Calculations on monoclinic FeZnSi2O6 (C2/c) with r2SCAN+U yield a cell volume per atom of 11.3 Å³ per atom. With r²SCAN, we obtain for rhombohedral SrCP2 (R-3m) a cell volume per atom of 30.8 Å³ per atom. Calculations on orthorhombic WMoC2 (Pmc21) (2/2 superlattice) with PBEsol yield a cell volume per atom of 10.2 Å³ per atom. Calculations on K2Li3CuS3 (Imm2) with r²SCAN yield a cell volume per atom of 18.9 Å³ per atom. Calculations on tetragonal PtPoI (P42/mmc) with r2SCAN+rVV10 yield a cell volume per atom of 30.8 Å³ per atom. With PET-OMat-S (machine-learned potential), we obtain for cubic BaF2 ((111) biaxial strain, ε = -2%) a cell volume per atom of 20.2 Å³ per atom. As measured, unstrained BaF2 (Fm-3m) has a volume of 19.86 Å³/atom (diffraction). Calculations on NaAg2NbTe4 (Fmm2) with LDA yield a cell volume per atom of 32.5 Å³ per atom. Calculations on trigonal Ta2ZrC3 (P-3m1) with r²SCAN yield a cell volume per atom of 11.7 Å³ per atom. Calculations on monoclinic CuNa2F4 (P21/c) with PBE yield a cell volume per atom of 13.0 Å³ per atom. In experiments on it, the volume is 12.26 Å³/atom (diffraction). With GFN1-xTB (tight binding), we obtain for beta-Sn ((001) biaxial strain, ε = +3%) a cell volume per atom of 23.4 Å³ per atom. Experimentally, unstrained Sn (I41/amd) has a volume of 27.05 Å³/atom (diffraction). Calculations on rhombohedral SnPbTe2 (R-3m) with PET-OMAD-S (machine-learned potential) yield a cell volume per atom of 32.2 Å³ per atom. Calculations on rhombohedral YNaSe2 (R-3m) with PET-OMAD-S (machine-learned potential) yield a cell volume per atom of 25.0 Å³ per atom. With HSE06, we obtain for MgHF (Cmmm) a cell volume per atom of 10.6 Å³ per atom. With PBE, we obtain for hcp Cd (P63/mmc) a cell volume per atom of 21.5 Å³ per atom. Experimentally, Cd (P63/mmc) has a volume of 21.59 Å³/atom (diffraction). Calculations on tetragonal Al2Gd2CaO7 (I4/mmm) with r²SCAN yield a cell volume per atom of 11.0 Å³ per atom. Calculations on Tl2O3 (Fdd2) (no spin) with r²SCAN yield a cell volume per atom of 14.4 Å³ per atom. Measurements on Tl2O3 (Ia-3) find a volume of 14.61 Å³/atom (diffraction).